Crystal, Symmetry, System, experiment, Theory, Remark, Result
Au7In2SnSb2, C2/m, -, -, DFT (r2SCAN), -, volume 22.9 A^3/atom
GaCuScY, F-43m, -, -, DFT (r2SCAN), -, "ħω_p (intraband, unscreened) 3.23 eV; position of the lowest plasmon resonance 13.26 eV; plasmonic figure of merit −ε′/ε″ at 633 nm 0.04; opaque-surface solar absorptance α_sol 49 %; light transmittance τv of a 10 nm layer 33 %; avg. Im ε_inter for λ from 800 to 2500 nm 29"
P41212 SiO2(100) on Cmc21 BaMgF4(010), -, -, -, r²SCAN+rVV10, -, d_min (film–substrate) 1.60 angstrom
Fe8Mo3Ta, P3m1, -, -, DFT (r2SCAN), -, ρλ figure of merit along the worst transport axis 19.0 ×10⁻¹⁶ Ω m²; current spin polarization -9 %
Nb2Ca4O9, P2_1/c, -, -, DFT (r2SCAN), -, rms displacement of O along the a axis at 298 K 0.090 angstrom; b-axis RMS displacement of O at 298 K 0.086 angstrom; r.m.s. amplitude of thermal vibration of O along the c-axis at T = 298 K 0.091 angstrom
cubic Laves phase Co2Zr(110) surface, -, "Co-terminated, with ZrCo beneath", -, DFT (r2SCAN), -, work function φ 4.29 eV
SrGaSn, P63/mmc, -, -, DFT (r2SCAN), -, stiffness coefficient c11 94.6 GPa; stiffness coefficient c12 24.4 GPa; stiffness coefficient c13 27.6 GPa; stiffness coefficient c33 50.8 GPa; stiffness coefficient c44 34.9 GPa
Fe3Y, R-3m, -, "net moment 1.33 μB/atom (at 2 K, by SQUID magnetometry, on a polycrystal)", vdW-DF-cx, -, magnetic moment 1.26 μ_B/atom
Ga2TaTi3C2, P3m1, -, -, DFT (r2SCAN), -, intraband plasma frequency 3.19 eV; square root of the mean-square Fermi velocity 3.70 ×10⁵ m/s; resistivity–mean free path product (ρλ) 20.5 ×10⁻¹⁶ Ω m²; min. plasma freq. 2.62 eV; Drude plasma energy (maximum over directions) 3.44 eV; figure of merit ρλ along the optimal transport axis 18.0 ×10⁻¹⁶ Ω m²
ZnLa4Ge3, Pmm2, -, -, DFT (r2SCAN), -, ρλ figure of merit along the worst transport axis 95.1 ×10⁻¹⁶ Ω m²; current spin polarization 58 %
AgPdCaBa, R3m, -, -, DFT (r2SCAN), -, volume-specific absorption cross-section σ_abs/V of a small sphere in H₂O (400–700 nm) 33 μm²/μm³; volume-specific absorption cross-section σ_abs/V of a small sphere in H₂O (700–1350 nm) 6.6 μm²/μm³
baddeleyite-type hafnium(IV) oxide, -, S–Ba complex (S_O–Ba_Hf), -, DFT (r2SCAN), -, metastable trap level Et − Ev (3+/2+) 0.40 eV; metastable trap level Et − Ev (2+/1+) 2.30 eV; metastable trap level Et − Ev (1+/0) 0.76 eV; metastable trap level Et − Ev (0/1-) 2.30 eV; metastable trap level Et − Ev (1-/2-) 1.64 eV
P-aurous bromide, -, -, -, r²SCAN+SOC, -, intrinsic a-axis thermopower at 900 K 363 μV K⁻¹; Seebeck coefficient Sc of the undoped material at 900 K -1126 μV K⁻¹
Bi2La, P4/nmm, -, -, SevenNet-l3i5 (machine-learned potential), doubtful: it relaxed to a cell whose proportions differ from the given one's by over 8%, formation energy -0.68 eV atom⁻¹
NiFe5, P4/mmm, +3% uniaxial strain along [001], -, hybrid DFT (HSE06), not the ground state, electronic density of states near the Fermi level (within about 0.2 eV) 0.412 states/eV per atom; near-EF spin polarization -42.44 %; highest spin moment of any atom 3.227 μB; ΔE vs. the undeformed cell 5.276 meV/atom; uniaxial stress (tension positive) 4.123 GPa
Ca2Au3InGa4, P-4m2, "Tl substituting for In, 1 in 4", -, DFT (r2SCAN), -, length of lattice vector a 4.324 angstrom; length of lattice vector c 11.15 angstrom; avg. dopant–NN distance (8 neighbors) 2.922 angstrom; relative change in volume per atom 0.430 %
SnP3O9, P312, -, -, DFT (r2SCAN), -, O 2p orbital occupancy per atom 4.9; occupied O 2p band center relative to the valence band maximum -4.21 eV
K3Ce3ZrS8, R-3m, -, -, r²SCAN+rVV10, -, ΔE to next VB (same spin) 0.00 eV; splitting between the highest spin-up and highest spin-down valence states 0.03 eV
amorphous Si36Al31La25Ta8 oxynitride with 18% N, -, -, -, DFT (r2SCAN), a learned potential made the glass, per-atom formation energy -2.845 eV atom⁻¹
MgMnSbO6, P-31c, -, -, r²SCAN+U, -, density 5.10 g/cm3
4H-carborundum, P6_3mc, S–N complex (S_C–N_C), -, hybrid DFT (HSE06), -, complex binding energy for (N_C-S_C)³⁺ from N_C¹⁺ + S_C²⁺ (positive means attraction) -0.90 eV; complex binding energy for (N_C-S_C)²⁺ from N_C¹⁺ + S_C¹⁺ (positive means attraction) -0.33 eV; complex binding energy for (N_C-S_C)¹⁺ from N_C¹⁺ + S_C⁰ (positive means attraction) 0.38 eV; complex binding energy for (N_C-S_C)⁰ from N_C¹⁺ + S_C⁰ + e⁻ (positive means attraction) 0.44 eV
Y2SiMoO8, I-4, +2.4% biaxial strain in the (001) plane, -, r²SCAN+D3(BJ)-ATM, -, low-frequency dielectric constant 15.9
β-Ga2O3/β-Al0.75In0.25GaO3 on β-Al0.75In0.25GaO3(010), -, -, -, a dielectric-dependent hybrid+SOC, -, CBO (β-Al0.75In0.25GaO3 − β-Ga2O3) 0.518 eV; calculated band gap Eg of β-Ga2O3 5.05 eV; calculated band gap Eg of β-Al0.75In0.25GaO3 5.55 eV
Fe3Sc2Si5, Ibam, -, -, DFT (r2SCAN), -, magnetic moment 0.00 μ_B/atom
PtAgAsS2, Cmc2_1, -, -, DFT (r2SCAN), -, energy separation between the two highest valence bands 0.49 eV
Sn7In, I-42m, -, -, PET-OMAD-S (machine-learned potential), -, formation energy -0.01 eV atom⁻¹
Mn2Pd3Pt3, Pmmm, -, -, DFT (r2SCAN), -, orbital-resolved DOS at EF for Mn 3d (eV⁻¹ per Mn atom) 0.19; orbital-resolved DOS at EF for Pd 4d (eV⁻¹ per Pd atom) 0.89; orbital-resolved DOS at EF for Pt 5d (eV⁻¹ per Pt atom) 0.94
Ba3ZrS5, I4/mcm, -, -, r²SCAN+rVV10 shifted to the HSE06 gap, -, RI (long-wavelength limit) 2.33; high-frequency dielectric constant 5.43; 589 nm refractive index 2.49; static electronic birefringence 0.038; Δn(589 nm) 0.055; photon energy hν at the 1 per micron onset of direct absorption 2.87 eV
NpAg2Tl2S4, C2/m, -, -, DFT (r2SCAN), -, width of the fully spin-polarized energy window below the VBM 0.26 eV; onset of opposite-spin states above the bottom of the conduction band 0.68 eV
Au2Ag5Cu, Pbam, -, -, DFT (r2SCAN), -, avg. Im ε_inter for λ from 800 to 2500 nm 9.8
PdCo3Mn, Imm2, -, -, DFT (r2SCAN), doubtful: the result may owe much to the strain of another method's geometry, magnetic moment 1.79 μ_B/atom
HgI, I4/mmm, -, "volume 34.92 Å³/atom (150 K, diffraction)", BEEF-vdW, -, volume 42.8 A^3/atom